Calculated properties

GeSiC2 in R3m, +1.6% biaxial strain in the (0001) plane | DFT (PBEsol) | elastic constant C13: 34.00 GPa | elastic constant C33: 440.3 GPa | elastic constant C44: 109.1 GPa | energy relative to the unstrained cell: 8.564 meV/atom | mean in-plane stress, positive in tension: 7.347 GPa | Poisson's ratio (Hill average): 0.157
TiMo2 in I4/mmm | r2SCAN meta-GGA | elastic constant C13: 121.6 GPa | elastic constant C33: 337.0 GPa | elastic constant C44: 70.36 GPa | Drude plasma energy (mean over directions): 6.144 eV | Drude plasma energy (in the basal plane): 6.866 eV | Drude plasma energy (along c): 4.356 eV
PTO in P4mm, at a pressure of 12 GPa | DFT (PBEsol) | elastic constant C13: 146.7 GPa | elastic constant C33: 268.0 GPa | elastic constant C44: 75.04 GPa | Poisson's ratio (Hill average): 0.314 | longitudinal speed of sound in a polycrystal: 6.142 km/s | transverse speed of sound in a polycrystal: 3.198 km/s [experiment: PbTiO3 (P4mm) at ambient pressure: C33 60 GPa (single crystal, Brillouin scattering); PbTiO3 (perovskite, P4mm) at ambient pressure: C44 65 GPa (300 K, Brillouin scattering); PbTiO3 (tetragonal perovskite, P4mm) at ambient pressure: Poisson's ratio 0.2; PbTiO3 (tetragonal, P4mm) at ambient pressure: C13 70 GPa]
W2Mo2S7Se in P3m1 | GFN1-xTB (tight binding) (remark: doubtful: it relaxed to a cell whose proportions differ from the given one's by over 8%) | elastic constant C13: 12.80 GPa | elastic constant C33: 84.02 GPa | elastic constant C44: 9.04 GPa | Poisson's ratio (Hill average): 0.277
KTiS2 in P-3m1 | DFT (PBEsol) | elastic constant C13: 35.15 GPa | elastic constant C33: 139.2 GPa | elastic constant C44: 36.40 GPa | Drude plasma energy (mean over directions): 3.074 eV | Drude plasma energy (in the basal plane): 3.697 eV | Drude plasma energy (along c): 1.004 eV
PtAu in P4/mmm | r2SCAN meta-GGA | elastic constant C13: 180.6 GPa | elastic constant C33: 240.0 GPa | elastic constant C44: 34.73 GPa | Drude plasma energy (mean over directions): 7.084 eV | Drude plasma energy (in the basal plane): 7.348 eV | Drude plasma energy (along c): 6.525 eV
AuTa in P4/mmm | DFT (PBEsol) | elastic constant C13: 186.8 GPa | elastic constant C33: 309.5 GPa | elastic constant C44: 131.0 GPa | Poisson's ratio (Hill average): 0.334 | longitudinal speed of sound in a polycrystal: 4.216 km/s | transverse speed of sound in a polycrystal: 2.106 km/s
TiAgPt2 in P-6m2 | DFT (PBEsol) | elastic constant C13: 134.6 GPa | elastic constant C33: 291.2 GPa | elastic constant C44: 38.73 GPa | Drude plasma energy (mean over directions): 5.984 eV | Drude plasma energy (in the basal plane): 7.096 eV | Drude plasma energy (along c): 2.590 eV
CuAu-ordered InGaP2 | DFT (PBEsol) | elastic constant C13: 56.51 GPa | elastic constant C33: 113.0 GPa | elastic constant C44: 51.80 GPa | Poisson's ratio (Hill average): 0.272 | Vickers hardness (empirical estimate): 6.046 GPa | longitudinal speed of sound in a polycrystal: 5.322 km/s
zinc oxide | DFT (PBEsol) | elastic constant C13: 111.9 GPa | elastic constant C33: 216.3 GPa | elastic constant C44: 35.29 GPa | Poisson's ratio (Hill average): 0.377 | longitudinal speed of sound in a polycrystal: 5.903 km/s | transverse speed of sound in a polycrystal: 2.624 km/s [experiment: C13 105.1 GPa (single crystal, 300 K), C33 210.9 GPa (zincite, single crystal, 298 K), C44 44.1 GPa (zincite, single crystal, 298 K), Poisson's ratio 0.353 (wurtzite, single crystal, average computed from measured stiffnesses), longitudinal speed of sound 6.4 km/s (zincite), transverse speed of sound 2.86 km/s (298 K)]
TiVC2 in P4/mmm | r2SCAN meta-GGA | elastic constant C13: 129.1 GPa | elastic constant C33: 620.8 GPa | elastic constant C44: 207.5 GPa | Poisson's ratio (Hill average): 0.200 | longitudinal speed of sound in a polycrystal: 10.39 km/s | transverse speed of sound in a polycrystal: 6.365 km/s
MgCdTe2 in P-4m2 | DFT (PBEsol) | elastic constant C13: 33.45 GPa | elastic constant C33: 47.90 GPa | elastic constant C44: 17.48 GPa | Poisson's ratio (Hill average): 0.352 | longitudinal speed of sound in a polycrystal: 3.403 km/s | transverse speed of sound in a polycrystal: 1.624 km/s
Cu3Ni in P-6m2 | DFT (PBEsol) | elastic constant C13: 105.0 GPa | elastic constant C33: 320.2 GPa | elastic constant C44: 51.03 GPa | Poisson's ratio (Hill average): 0.337 | longitudinal speed of sound in a polycrystal: 5.363 km/s | transverse speed of sound in a polycrystal: 2.661 km/s
GaAlP2 in P-4m2, -2% biaxial strain in the (001) plane | DFT (PBEsol) | elastic constant C13: 68.87 GPa | elastic constant C33: 149.7 GPa | elastic constant C44: 62.40 GPa | energy relative to the unstrained cell: 7.445 meV/atom | Poisson's ratio (Hill average): 0.279 | longitudinal speed of sound in a polycrystal: 6.937 km/s
wurtzite magnesium sulfide | DFT (PBEsol) | elastic constant C13: 43.79 GPa | elastic constant C33: 77.19 GPa | elastic constant C44: 17.67 GPa | Poisson's ratio (Hill average): 0.361 | longitudinal speed of sound in a polycrystal: 6.256 km/s | transverse speed of sound in a polycrystal: 2.921 km/s
In2AlP2As in I-4m2 | DFT (PBEsol) | elastic constant C13: 54.09 GPa | elastic constant C33: 95.17 GPa | elastic constant C44: 43.47 GPa | Poisson's ratio (Hill average): 0.291 | Vickers hardness (empirical estimate): 5.062 GPa | longitudinal speed of sound in a polycrystal: 5.053 km/s
TiWRuAg in P4mm | DFT (PBEsol) | elastic constant C13: 168.2 GPa | elastic constant C33: 171.4 GPa | elastic constant C44: 114.9 GPa | Drude plasma energy (mean over directions): 3.543 eV | Drude plasma energy (in the basal plane): 4.070 eV | Drude plasma energy (along c): 2.129 eV
defect chalcopyrite mercury thiogallate | DFT (PBEsol) | elastic constant C13: 34.28 GPa | elastic constant C33: 60.83 GPa | elastic constant C44: 33.23 GPa | Poisson's ratio (Hill average): 0.266 | longitudinal speed of sound in a polycrystal: 3.786 km/s | transverse speed of sound in a polycrystal: 2.139 km/s
Ca2AsBr in R-3m | DFT (PBEsol) | elastic constant C13: 20.14 GPa | elastic constant C33: 51.15 GPa | elastic constant C44: 19.22 GPa | Poisson's ratio (Hill average): 0.248 | longitudinal speed of sound in a polycrystal: 4.216 km/s | transverse speed of sound in a polycrystal: 2.441 km/s
ruthenium | DFT (PBEsol) | elastic constant C13: 194.8 GPa | elastic constant C33: 704.6 GPa | elastic constant C44: 206.0 GPa | Poisson's ratio (Hill average): 0.246 | longitudinal speed of sound in a polycrystal: 7.109 km/s | transverse speed of sound in a polycrystal: 4.126 km/s [experiment: C13 168.2 GPa (hcp, single crystal, 298 K), C33 640.5 GPa (hexagonal, single crystal, 293 K, ultrasonic), C44 181 GPa (hcp, 300 K), Poisson's ratio 0.25 (hcp), longitudinal speed of sound 6.78 km/s (single crystal, 295 K), transverse speed of sound 3.74 km/s (hcp)]
ZnSiN2 in R3m, +0.75% biaxial strain in the (0001) plane | PBE+D3(BJ) | elastic constant C13: 85.94 GPa | elastic constant C33: 352.4 GPa | elastic constant C44: 74.38 GPa | energy relative to the unstrained cell: 1.391 meV/atom | mean in-plane stress, positive in tension: 2.877 GPa | Poisson's ratio (Hill average): 0.276
GaBNP in P3m1, (0001) in-plane biaxial strain of +1.5% | DFT (PBEsol) | elastic constant C13: 43.50 GPa | elastic constant C33: 418.4 GPa | elastic constant C44: 83.69 GPa | energy relative to the unstrained cell: 6.438 meV/atom | mean in-plane stress, positive in tension: 5.932 GPa | Poisson's ratio (Hill average): 0.195
TaNbSi in P3m1 | DFT (PBEsol) | elastic constant C13: 153.4 GPa | elastic constant C33: 269.9 GPa | elastic constant C44: 82.97 GPa | Drude plasma energy (mean over directions): 5.000 eV | Drude plasma energy (in the basal plane): 5.296 eV | Drude plasma energy (along c): 4.347 eV
InAlN2 in R3m | DFT (PBEsol) | elastic constant C13: 88.40 GPa | elastic constant C33: 345.5 GPa | elastic constant C44: 61.42 GPa | Poisson's ratio (Hill average): 0.299 | Vickers hardness (empirical estimate): 11.31 GPa | longitudinal speed of sound in a polycrystal: 6.916 km/s
Ti2CuGa in I4/mmm | DFT (PBEsol) | elastic constant C13: 127.0 GPa | elastic constant C33: 184.1 GPa | elastic constant C44: 110.0 GPa | Drude plasma energy (mean over directions): 4.908 eV | Drude plasma energy (in the basal plane): 5.269 eV | Drude plasma energy (along c): 4.093 eV
Mo2AsP in P-6m2 | r2SCAN meta-GGA | elastic constant C13: 150.7 GPa | elastic constant C33: 457.5 GPa | elastic constant C44: 165.5 GPa | Drude plasma energy (mean over directions): 5.251 eV | Drude plasma energy (in the basal plane): 4.880 eV | Drude plasma energy (along c): 5.924 eV
Ru2RhAg in P3m1 | DFT (PBEsol) | elastic constant C13: 125.3 GPa | elastic constant C33: 390.3 GPa | elastic constant C44: 65.97 GPa | Drude plasma energy (mean over directions): 6.721 eV | Drude plasma energy (in the basal plane): 7.398 eV | Drude plasma energy (along c): 5.104 eV
Sc2GaN3 in I4/mmm | DFT (PBEsol) | elastic constant C13: 137.1 GPa | elastic constant C33: 369.3 GPa | elastic constant C44: 155.7 GPa | Poisson's ratio (Hill average): 0.219 | longitudinal speed of sound in a polycrystal: 8.800 km/s | transverse speed of sound in a polycrystal: 5.276 km/s
AuCu I | DFT (PBEsol) | elastic constant C13: 157.9 GPa | elastic constant C33: 190.9 GPa | elastic constant C44: 69.22 GPa | Poisson's ratio (Hill average): 0.381 | longitudinal speed of sound in a polycrystal: 3.930 km/s | transverse speed of sound in a polycrystal: 1.723 km/s
TiSi2C3 in I-4m2, (001) in-plane biaxial strain of +2% | DFT (PBEsol) | elastic constant C13: 131.7 GPa | elastic constant C33: 282.3 GPa | elastic constant C44: 81.41 GPa | energy relative to the unstrained cell: 8.825 meV/atom | mean in-plane stress, positive in tension: 6.271 GPa | Poisson's ratio (Hill average): 0.293
YSc2AlN4 in R-3m | r2SCAN meta-GGA | elastic constant C13: 93.29 GPa | elastic constant C33: 450.9 GPa | elastic constant C44: 136.8 GPa | Poisson's ratio (Hill average): 0.235 | longitudinal speed of sound in a polycrystal: 8.988 km/s | transverse speed of sound in a polycrystal: 5.289 km/s
NiRhAl2 in P4/mmm | DFT (PBEsol) | elastic constant C13: 161.5 GPa | elastic constant C33: 246.3 GPa | elastic constant C44: 123.0 GPa | Drude plasma energy (mean over directions): 5.310 eV | Drude plasma energy (in the basal plane): 5.381 eV | Drude plasma energy (along c): 5.166 eV